First-principles data

r²SCAN run on AgB2S4O16 [P-1] finished: calculated Eg (direct) = 1.21 eV
HSE06 run on orthorhombic Br1 Cl2 Cs5 O1 [Immm] finished: calculated Eg (direct) = 1.95 eV, calculated Eg (with SOC) = 1.96 eV
HSE06 run on monoclinic Cd2 Cu1 In1 Se4 [Cm] finished: calculated Eg (direct) = 0.70 eV, calculated Eg (with SOC) = 0.66 eV, calculated direct gap Eg,dir with spin-orbit coupling included = 0.66 eV [observed: Cd2 Cu1 In1 Se4 (alloy, F-43m): band gap = 1.05 eV]
GW (G0W0@r2SCAN) run on hexagonal Li1 Nb1 O2 [P6₃/mmc] finished: calculated Eg (direct) = 2.44 eV, VBM quasiparticle weight Z = 0.76, quasiparticle renormalization factor Z at the CBM = 0.76, calculated Eg (with SOC) = 2.39 eV, calculated direct gap Eg,dir with spin-orbit coupling included = 2.39 eV
HSE06 run on SrOsF6 [P-1] finished: calculated Eg (direct) = 2.43 eV
HSE06 run on tetragonal Fe1 K3 O2 [P4₁2₁2] finished: calculated Eg (direct) = 2.63 eV
GW (G0W0@r2SCAN) run on ε-Ag2V4O11 [C2/m] finished: calculated Eg (direct) = 1.95 eV, VBM quasiparticle weight Z = 0.70, quasiparticle renormalization factor Z at the CBM = 0.70, calculated Eg (with SOC) = 1.73 eV, calculated direct gap Eg,dir with spin-orbit coupling included = 1.93 eV [observed: Ag2V4O11 (C2/m): band gap = 2.1 eV (nanostructure, UV-vis absorption)]
HSE06 run on monoclinic Ca1 Co1 O6 Te1 [C2] finished: calculated Eg (direct) = 2.87 eV, calculated Eg (with SOC) = 2.86 eV